Entropy at 300 K: calculated and measured

### Ag2CO3 (P21/m)
| source | value | notes |
|---|---|---|
| r2SCAN meta-GGA | 161.7 J/(K mol Ag2CO3) | calculated |
| DFT (PBEsol) | 160.4 J/(K mol Ag2CO3) | calculated |
| PET-OMAD-S (machine-learned potential) | 160.8 J/(K mol Ag2CO3) | calculated |
| expt. | 167.4 J/(mol K) | standard entropy, 298 K |
| expt. | 167.36 J/(mol K) | standard entropy, 298 K |
| expt. | 167 J/(mol K) | standard entropy, monoclinic, 298 K |
| expt. | 167.3 J/(mol K) | standard entropy, 298 K |

### chalcopyrite CdGeAs2 (I-42d)
| source | value | notes |
|---|---|---|
| DFT (PBEsol) | 150.4 J/(K mol CdGeAs2) | calculated |
| PET-OMAD-S (machine-learned potential) | 151.6 J/(K mol CdGeAs2) | calculated |
| expt. | 164.1 J/(mol K) | standard entropy |
| expt. | 153 J/(mol K) | standard entropy, 298 K, integrated from measured Cp, low-temperature calorimetry |

### CaF2-type NiSi2
| source | value | notes |
|---|---|---|
| r2SCAN meta-GGA | 62.67 J/(K mol NiSi2) | calculated |
| DFT (PBEsol) | 64.83 J/(K mol NiSi2) | calculated |
| PET-OMAD-S (machine-learned potential) | 64.17 J/(K mol NiSi2) | calculated |
| expt. | 65.3 J/(mol K) | standard entropy, 298 K |

### antifluorite Mg2Sn (Fm-3m)
| source | value | notes |
|---|---|---|
| PET-OMAD-S (machine-learned potential) | 108.1 J/(K mol Mg2Sn) | calculated |
| DFT (PBEsol) | 103.1 J/(K mol Mg2Sn) | calculated |
| expt. | 101.5 J/(mol K) | standard entropy, 298 K |
| expt. | 24.25 cal/(mol K) | standard entropy, 298 K |

### B1 LiBr
| source | value | notes |
|---|---|---|
| DFT (PBEsol) | 71.88 J/(K mol LiBr) | calculated |
| PET-OMAD-S (machine-learned potential) | 72.46 J/(K mol LiBr) | calculated |
| DFT-LDA | 69.14 J/(K mol LiBr) | calculated |
| expt. | 74.1 J/(mol K) | standard entropy, cubic, 298 K |
| expt. | 74.27 J/(mol K) | standard entropy, 298.15 K |
| expt. | 74.3 J/(mol K) | standard entropy, 298 K |

### β-HgS (F-43m)
| source | value | notes |
|---|---|---|
| DFT (PBEsol) | 87.5 J/(K mol HgS) | calculated |
| DFT (PBE) | 90.38 J/(K mol HgS) | calculated |
| expt. | 83.3 J/(mol K) | standard entropy, β (metacinnabar, zincblende), 298 K |
| expt. | 84.1 J/(mol K) | standard entropy, black, 298 K |

### Na2O (Fm-3m)
| source | value | notes |
|---|---|---|
| DFT (PBEsol) | 75.09 J/(K mol Na2O) | calculated |
| DFT (PBE) | 77.01 J/(K mol Na2O) | calculated |
| DFT-LDA | 70.5 J/(K mol Na2O) | calculated |
| PET-OMAD-S (machine-learned potential) | 76.56 J/(K mol Na2O) | calculated |
| expt. | 72.8 J/(mol K) | standard entropy, 298 K |
| expt. | 75.04 J/(mol K) | standard entropy, 298 K |
| expt. | 75.1 J/(mol K) | standard entropy, 298 K |
| expt. | 75.06 J/(mol K) | standard entropy, 298.15 K |

### pyrite-type RuS2 (Pa-3)
| source | value | notes |
|---|---|---|
| PET-OMAD-S (machine-learned potential) | 58.02 J/(K mol RuS2) | calculated |
| r2SCAN meta-GGA | 56.79 J/(K mol RuS2) | calculated |
| DFT (PBEsol) | 55.77 J/(K mol RuS2) | calculated |
| expt. | 54.4 J/(mol K) | standard entropy, pyrite type, 298 K |
| expt. | 56.04 J/(mol K) | standard entropy, powder, 298.15 K, adiabatic calorimetry |
| expt. | 48 J/(mol K) | standard entropy, cubic, 298 K |

### chalcopyrite ZnSnAs2 (I-42d)
| source | value | notes |
|---|---|---|
| DFT (PBEsol) | 147.4 J/(K mol ZnSnAs2) | calculated |
| PET-OMAD-S (machine-learned potential) | 148.6 J/(K mol ZnSnAs2) | calculated |
| expt. | 163.7 J/(mol K) | standard entropy |

### rock-salt AgBr (Fm-3m)
| source | value | notes |
|---|---|---|
| DFT (PBEsol) | 103.5 J/(K mol AgBr) | calculated |
| DFT-LDA | 99.1 J/(K mol AgBr) | calculated |
| PET-OMAD-S (machine-learned potential) | 105.9 J/(K mol AgBr) | calculated |
| r2SCAN meta-GGA | 105.3 J/(K mol AgBr) | calculated |
| expt. | 25.6 cal/(mol K) | standard entropy, bromargyrite, 298 K |
| expt. | 107.1 J/(mol K) | standard entropy, 298.15 K |
| expt. | 107 J/(mol K) | standard entropy, cubic, 298 K |

### Au2O3 (Fdd2)
| source | value | notes |
|---|---|---|
| r2SCAN meta-GGA | 107.2 J/(K mol Au2O3) | calculated |
| DFT (PBEsol) | 108.8 J/(K mol Au2O3) | calculated |
| PET-OMAD-S (machine-learned potential) | 110.3 J/(K mol Au2O3) | calculated |
| expt. | 125.5 J/(mol K) | standard entropy, 298 K |
| expt. | 125 J/(mol K) | standard entropy, 298 K |
| expt. | 130 J/(mol K) | standard entropy, 298 K |
| expt. | 130.3 J/(mol K) | standard entropy, 298 K |

### fluorite-type LaH2 (Fm-3m)
| source | value | notes |
|---|---|---|
| DFT-LDA | 47.34 J/(K mol LaH2) | calculated |
| DFT (PBEsol) | 47.73 J/(K mol LaH2) | calculated |
| expt. | 12.35 cal/(mol K) | standard entropy, 298 K |
| expt. | 51.7 J/(mol K) | standard entropy, cubic, 298 K |